Calculated properties

InB5P3As3 (Cm), +3% shear strain between [100] and [010] by PBEsol → theoretical VBM–CBM gap 0.00 eV
CdHg2Zn2S5 (R3m) by HSE06 → a-axis lattice constant 4.029 angstrom, c-axis lattice parameter 49.94 angstrom, crystal density 5.710 g/cm³, average distance from each atom to its closest neighbor 2.443 angstrom, shortest Hg–neighbor distance in the first coordination shell 2.527 angstrom, longest Hg bond length in the first coordination shell 2.538 angstrom
CaGa2O4 (Pna21), Ni on Ga's site, site 4a at 0.15 0.24 0.35 by r2SCAN with HSE06 band edges (remark: further charges may be stable) → zero-phonon energy for hole capture at a centre of charge -1 2.91 eV, E_rel (h⁺ capture at q = -1) 1.15 eV, avg. phonon energy (h⁺ capture at q = -1) 55 meV, lower limit of the Huang-Rhys parameter for hole capture at q = -1 20.8, classical hole capture barrier from the configuration coordinate diagram (initial charge -1) 0.68 eV, emission peak energy for radiative hole capture in charge state -1 1.77 eV
Sr2NiO4 (Pbam) by r2SCAN → B_0 105 GPa
Ca3PbH2 (Cmcm) by r2SCAN + SOC (remark: The undoped crystal's own electrons and holes change the coefficient by 10 μV/K or more up to 10¹⁸ per cm³ at 300 K, up to 10¹⁹ at 600 K and up to 10²⁰ at 900 K, and the second set's often at heavier doping and lower temperature too. Those values, of which some even have their sign reversed, hang on the gap, and on giving electrons and holes the same relaxation time. r2SCAN usually makes a gap too narrow. HSE06 gives these bands a gap of 0.26 eV) → intrinsic S_cc(300 K) -281 uV/K, intrinsic S_cc(600 K) -210 uV/K, intrinsic S_cc(900 K) -183 uV/K
PdAuSe4 (C2/m) by r2SCAN → minimum gold–selenium bond distance d_min 2.51 angstrom, minimum palladium–selenium bond distance d_min 2.53 angstrom
CdZn2SeTe2 (P2) by HISS → volume 25.6 Å³/atom
Ta2RuPdSn2 (I-42d) by r2SCAN → ratio of bulk to shear moduli (K/G) 2.42, v_l 4.84 km s⁻¹, transverse acoustic velocity 2.50 km s⁻¹, average speed of sound 2.80 km s⁻¹, characteristic Debye temperature Θ 308 K, theoretical minimum κ_L 0.75 W/m-K
SiC3 (P42/nmc) by r2SCAN → rigidity modulus 52 GPa, modulus of elasticity 139 GPa
C3H7PO2 (P-1), at 2 GPa by rVV10 → directionally averaged hole effective mass (harmonic mean) 1.865 mₑ
ZrMoS2Te2 (P-6m2) by HSE12 → electronic DOS in a window of about ±0.2 eV centered on the Fermi energy 0.391 states/eV per atom
RbAuSe (Cmcm) by r2SCAN → crystal density 6.065 g/cm³, average distance from each atom to its closest neighbor 2.781 angstrom, a-axis lattice constant 6.842 angstrom, lattice parameter b 8.389 angstrom, c-axis lattice parameter 6.896 angstrom, average Rb-site bond length (13 nearest neighbors) 3.784 angstrom [experiment: a = 6.782, b = 8.332, c = 6.744 Å (diffraction, on the paper's own axes)]
Ac3CmZr4O14 (R-3m) by r2SCAN shifted to the HSE06 gap → long-wavelength refractive index 2.01, optical dielectric constant 4.05, RI at 589 nm 2.05, static electronic birefringence 0.006, double refraction for 589 nm light 0.007, Abbe value 43
BaSr2Fe2SnO9 (P-3m1) by rSCAN → highest spin magnetic moment among all atomic sites 3.442 Bohr magnetons
1T-PtS2 (P-3m1) by HSE06 → theoretical widest band gap in the vicinity of the Fermi level 1.349 eV, theoretical E_LUMO − E_HOMO 1.349 eV [experiment: band gap 0.95 eV (layer-type structure)]
Ba8SrB6N12 (Pm-3m) by r2SCAN shifted to the HSE06 gap → threshold energy for direct absorption of 10 per micrometer 3.98 eV, optical absorption coefficient for vertical transitions at a wavelength of 589 nm 0.00 per μm, ideal solar conversion efficiency of a 0.5 micron thick PV cell without phonon-assisted absorption 0.7 %
Rb2KAcCl6 (P21/c) by r2SCAN+rVV10 → volume 34.6 Å³/atom
NiTe (R-3m) by r2SCAN-L → theoretical VBM–CBM gap 0.00 eV
Cs2RhNp2Se6 (P-1) by r2SCAN+rVV10 → principal component of the electric field gradient at the cesium site -13.5 ×10²¹ V/m², asymmetry parameter of the electric field gradient at Cs 0.20, magnitude of the Cs quadrupole coupling constant 1.12 MHz, highest Cs NQR frequency 0.239 MHz, principal component of the electric field gradient at the rhodium site -2.42 ×10²¹ V/m², asymmetry parameter of the electric field gradient at Rh 0.22
YNaPb2S4 (P2/m), on the lattice of YNaSn2S4 by r2SCAN50 → theoretical VBM–CBM gap 3.93 eV
AgBi2F12 (P-1) by r2SCAN+rVV10 → pressure coefficient of the band gap dE_g/dP -41.0 meV/GPa, theoretical volumetric deformation potential of the energy gap 0.95 eV, theoretical volume deformation potential of the minimum direct band gap 0.56 eV, volume dependence of the magnetic moment, ∂ln m/∂ln V -0.06, incompressibility K 23.2 GPa
Hg4STe3 (P3m1) by GAM (remark: without LO-TO splitting) → highest-frequency Γ mode without LO–TO splitting 204 cm^-1
Li6MoN4 (P42/nmc), at 300 K by r2SCAN → 50% thermal conductivity accumulation frequency at 100 nm grain size 118 cm^-1, 90% thermal conductivity accumulation frequency at 100 nm grain size 355 cm^-1
Ti2CoCu (Fm-3m) by r2SCAN + SOC → orbital moment μ_L of Ti for spins parallel to the a axis -0.008 Bohr magnetons, orbital moment μ_L of Co for spins parallel to the a axis 0.048 Bohr magnetons, orbital moment μ_L of Cu for spins parallel to the a axis 0.005 Bohr magnetons